Computed values

r²SCAN run on Ti2Nb2C3 (C2/m) finished: average volume per atom = 12.1 Å³/atom
r²SCAN+U run on triclinic NiV₂O₆ (nickel vanadium oxide) (#2) finished: average volume per atom = 10.9 Å³/atom; vs expt.: volume 10.88 Å³/atom (diffraction)
GGA-PBEsol run on trigonal In₆P₃BiSb₂ (#156) finished: average volume per atom = 30.3 Å³/atom
revPBE0 run on rock-salt LaN (Fm-3m) finished: average volume per atom = 18.6 Å³/atom; vs expt.: volume 18.50 Å³/atom (diffraction)
r²SCAN run on orthorhombic Ag₂O₃ (silver oxide) (#43) finished: average volume per atom = 12.5 Å³/atom; vs expt.: volume 12.36 Å³/atom (diffraction)
r²SCAN run on monoclinic AgHg(CO₃)₂ (#15) finished: average volume per atom = 12.1 Å³/atom
mBEEF run on Cu3AsTe4 (P-43m), at 0.5 GPa finished: average volume per atom = 25.8 Å³/atom
r²SCAN run on monoclinic intermetallic V₂Nb₇ (#12), at 2 GPa finished: average volume per atom = 16.8 Å³/atom